Formula, Space group, Functional, R2SCAN gap with the coupling [eV], experiment
Pb5Ti5O14, "P1, triclinic", r2SCAN with spin–orbit coupling, 0.74, -
C15H18ClNO2, "P-1, triclinic", r2SCAN with spin–orbit coupling, 3.54, -
CsAuSe2, P4/mbm, r2SCAN with spin–orbit coupling, 1.06, -
RaGa2Br8, "C2/m, monoclinic", r2SCAN with spin–orbit coupling, 3.49, -
RbTlGeO3, "P-1, triclinic", r2SCAN with spin–orbit coupling, 3.09, -
La4Cu6MgS10, "P-1, triclinic", r2SCAN with spin–orbit coupling, 1.84, -
Na5Y4Si4O16F, "I-4, tetragonal", r2SCAN with spin–orbit coupling, 5.69, -
K6IBr3Cl2, "C2/m, monoclinic", r2SCAN with spin–orbit coupling, 4.72, -
MgTe, "R3m, rhombohedral", r2SCAN with spin–orbit coupling, 2.94, MgTe (phase not stated): band gap 3.49 eV
AgGaSnSe4, "I-4, tetragonal", r2SCAN with spin–orbit coupling, 1.14, AgGaSnSe4 (tetragonal): band gap 1.7 eV
Rb2RhF5, P4/mmm, r2SCAN with spin–orbit coupling, 0.76, -
Ba3GeO5, R3m, r2SCAN with spin–orbit coupling, 3.30, -
NaZn(SO4)F, "C2/c, monoclinic", r2SCAN with spin–orbit coupling, 5.32, -
ZrSe2, "P63/mmc, hexagonal", r2SCAN with spin–orbit coupling, 0.13, "ZrSe2 (P-3m1): band gap 1.12 eV (single crystal, optical absorption)"
SrAl2(PO4)2F2, "P212121, orthorhombic", r2SCAN with spin–orbit coupling, 6.32, -
C10H9BrN2O3, P-1, r2SCAN with spin–orbit coupling, 2.19, -
LiAlMo2O8, "P-1, triclinic", r2SCAN with spin–orbit coupling, 4.06, -
CaSn2Se3, Immm, r2SCAN with spin–orbit coupling, 0.56, -
C15H10Br4N2, "P-1, triclinic", r2SCAN with spin–orbit coupling, 2.42, -
Rb2SrZrSe4, "P2/m, monoclinic", r2SCAN with spin–orbit coupling, 1.07, -
C9H11NO5, "P21, monoclinic", r2SCAN with spin–orbit coupling, 4.71, -
NaB6C6N12H30I, "R-3, rhombohedral", r2SCAN with spin–orbit coupling, 4.31, -
C13H11N3O2S, "P-1, triclinic", r2SCAN with spin–orbit coupling, 3.27, -
Pa2SeCl8, "C2/m, monoclinic", r2SCAN with spin–orbit coupling, 1.51, -
LiAl(CN2)2, "Pbcn, orthorhombic", r2SCAN with spin–orbit coupling, 4.02, -
LiAg2(BF4)F2, "P1, triclinic", r2SCAN with spin–orbit coupling, 2.16, -
KCa2Ta3O10, "P4/mmm, tetragonal", r2SCAN with spin–orbit coupling, 2.72, -
AgIn2SbO6, "R3, rhombohedral", r2SCAN with spin–orbit coupling, 0.35, -
K3TaCl2F6, P-3m1, r2SCAN with spin–orbit coupling, 4.16, -
KSc5Se8, C2/m, r2SCAN with spin–orbit coupling, 1.27, -
C5H7N3O2S, P21/c, r2SCAN with spin–orbit coupling, 3.82, -
TlHgIrCl6, "P312, trigonal", r2SCAN with spin–orbit coupling, 1.56, -